DFT results

Within r2SCAN+rVV10, Sr8CaP6 [R-3, no. 148] is found to have an incompressibility of 41 GPa.

Within r2SCAN+rVV10, Cu2HgSnTe3Se [Cm, no. 8] is found to have an incompressibility of 54 GPa.

Within HSE06, Y2Ir2Cu [Immm, no. 71] is found to have an incompressibility of 126 GPa.

Within r2SCAN, HfPd5Pt6 [P2/m, no. 10] is found to have an incompressibility of 225 GPa.

Within r2SCAN, ZrFeRh4Zn2 [P4/mmm] is found to have an incompressibility of 199 GPa.

Ba2GeI6 [R-3m] was studied in optB88-vdW, where its incompressibility equals 18 GPa.

Within r2SCAN, Hf6CoSb2 [P-62m] is found to have an incompressibility of 134 GPa.

AgInS2 [P3m1] was studied in r2SCAN, where its incompressibility equals 71 GPa. In experiments on AgInS2 (chalcopyrite, I-42d), the bulk modulus is 54.1 GPa.

Within r2SCAN+rVV10, In2GeSe4 [C2/m, no. 12] is found to have an incompressibility of 52 GPa.

Within r2SCAN, Ni12ZnB5 [Immm, no. 71] is found to have an incompressibility of 236 GPa.

Within r2SCAN, Ni3Al4 [Ia-3d, no. 230] is found to have an incompressibility of 154 GPa.

Within r2SCAN, cubic scandium fluoride is found to have an incompressibility of 99 GPa. As measured, it has a bulk modulus of 61 GPa (290 K, neutron powder diffraction).

alpha-nickel pyrophosphate was studied in r2SCAN+U, where its incompressibility equals 138 GPa.

Within r2SCAN, Ag(BF4)F [P4/n] is found to have an incompressibility of 36 GPa.

Within r2SCAN, Zr2Cu [I4/mcm, no. 140] is found to have an incompressibility of 113 GPa.

Within r2SCAN, MAX-phase Ta2GaC is found to have an incompressibility of 211 GPa.